[PBEsol] silica [No. 182], uniaxial strain ∥ [0001]: -2.4%, transverse dimensions constant: calculated smallest direct gap = 5.545 eV; vs experiment: unstrained SiO2 (P42/mnm): optical gap 8.75 eV (single crystal, 290 K, optical absorption threshold)
[r2SCAN] La₅In₂ [No. 15]: plasma frequency = 1.71 eV, rms Fermi velocity = 1.90 ×10⁵ m/s, resistivity times mean free path = 34.0 ×10⁻¹⁶ Ω m², lowest plasma frequency = 1.59 eV, highest plasma frequency = 1.90 eV, resistivity times mean free path along best axis = 28.5 ×10⁻¹⁶ Ω m²
[r2SCAN] ordered In₀.₅Ga₀.₅N [No. 26]: thermal pressure at 300 K (a) = 2.0 MPa/K, thermal pressure at 300 K (b) = 2.1 MPa/K, thermal pressure at 300 K (c) = 1.8 MPa/K
[r2SCAN with spin–orbit coupling] Pd3Bi2S2 [I213], holes (remark: The undoped crystal's own electrons and holes change the coefficient by 10 μV/K or more up to 10²¹ per cm³ at 300 K, up to 10²¹ at 600 K and up to 10²¹ at 900 K, and the second set's often at heavier doping and lower temperature too. Those values, of which some even have their sign reversed, hang on the overlap, and on giving electrons and holes the same relaxation time. r2SCAN can close a real gap): highest power factor over relaxation time (300 K) = 0.0029 ×10¹⁰ W/(m K² s), highest power factor over relaxation time (600 K) = 0.0059 ×10¹⁰ W/(m K² s)
[r2SCAN+rVV10 with HSE06 band edges] rock-salt PbTe [Fm-3m], Pb on Te's site: zero phonon line (hole capture at charge +3) = 0.65 eV, relaxation energy (hole capture at charge +3) = 0.16 eV, mean phonon energy (hole capture at charge +3) = 10 meV, lower bound on the Huang Rhys factor (hole capture at charge +3) = 16.5, classical barrier to nonradiative capture (hole capture at charge +3) = 0.36 eV, emission peak if radiative (hole capture at charge +3) = 0.49 eV
[r2SCAN] CeNi₉In₂ [No. 127]: log moment slope with log volume = 2.20, hydrostatic bulk modulus = 156 GPa
[r2SCAN+rVV10] ordered SrSe₀.₂S₀.₈ [No. 12]: isochoric specific heat at 298 K = 0.367 J/(g K)
[r2SCAN] Be₂(BO₃)(OH) [No. 61]: static dielectric constant = 4.7
[r2SCAN] Ga4Al3Sb4As3 [R3m]: density = 4.826 g/cm³, mean distance to the nearest neighbour = 2.542 Å, lattice constant a = 4.210 Å, lattice constant c = 72.08 Å, mean distance from the Sb site to its 4 nearest neighbours = 2.621 Å
[r2SCAN] CaNiCu2 [R-3m]: colour CIELAB (L*) = 79, colour CIELAB (a*) = 0.00, colour CIELAB (b*) = 1, colour CIELAB (C*) = 1
[r2SCAN] La₅InSe₈ [No. 82]: powder d = 15.0 pm/V, largest d with pump and harmonic polarised alike = 20.5 pm/V, Miller ratio = 0.025 pm/V
[r2SCAN] ZrMo2O8 [C2/m], Zr 3d core level, reference: zirconium, in space group 194: binding energy from the valence band top = 179.63 eV, binding energy shift = 0.83 eV, initial state part of the shift = -1.30 eV, screening part of the shift = 2.13 eV
[r2SCAN] CrRh9Pt2 [P4/mmm]: states at the Fermi level = 1.20 per eV per atom
[r2SCAN+rVV10] hexagonal BN(0001)/ThS₂(100) stack, fit 2: work of separation = 0.256 J/m², shortest distance across = 3.20 Å, interface dipole = -0.269 eV
[r2SCAN with HSE06 band edges] zinc-blende ZnS, F-for-S substitution (F_S), in the growth environment that most promotes this defect: formation energy with Fermi level in mid gap = 1.01 eV
[r2SCAN] CoPt₄ [No. 166]: mean Bader basin volume (Co) = 10.4 Å³, mean Bader basin volume (Pt) = 15.6 Å³